When NbGe2 (hexagonal, P6222, Z = 3, X-ray diffraction) is measured, the conventional cell volume is 144.8 Å³, or 16.09 Å³ per atom.
When C4H9Cl3N5P3 (P-1, 48 atoms per cell, 120 K, diffraction) is measured, the conventional cell volume is 566.1 Å³, or 11.79 Å³ per atom.
Researchers measured RhBe (CsCl type, Pm-3m, 2 atoms per cell, X-ray diffraction) and found that its conventional cell volume is 20.55 Å³, or 10.27 Å³ per atom.
Researchers measured AmIO (P4/nmm, 6 atoms per cell, diffraction) and found that its conventional cell volume is 148.1 Å³, or 24.68 Å³ per atom.
Researchers measured TlH4NCl4 (I41/a, 40 atoms per cell, diffraction) and found that its conventional cell volume is 769 Å³, or 19.23 Å³ per atom.
When ScRu (Pm-3m, 2 atoms per cell, experimental lattice constant quoted from earlier work) is measured, the conventional cell volume is 32.86 Å³, or 16.43 Å³ per atom.
When LaNi5 (CaCu5 type, P6/mmm, 6 atoms per cell, powder, secondary phase in two-phase alloy, XRD Rietveld refinement) is measured, the conventional cell volume is 87.28 Å³, or 14.55 Å³ per atom.
When CHN5O3 (Cc, Z = 4, 173 K, diffraction) is measured, the conventional cell volume is 448.7 Å³, or 11.22 Å³ per atom.
When ZnGeP2 (chalcopyrite, I-42d, Z = 4, 298 K) is measured, the conventional cell volume is 321.7 Å³, or 20.11 Å³ per atom.
Researchers measured KInBr4 (Pnna, Z = 4, diffraction) and found that its conventional cell volume is 851.9 Å³, or 35.49 Å³ per atom.
When K2CrF6 (cubic, Fm-3m, Z = 4) is measured, the conventional cell volume is 541.3 Å³, or 15.04 Å³ per atom.
When RhSn (P213, Z = 4) is measured, the conventional cell volume is 134.4 Å³, or 16.80 Å³ per atom.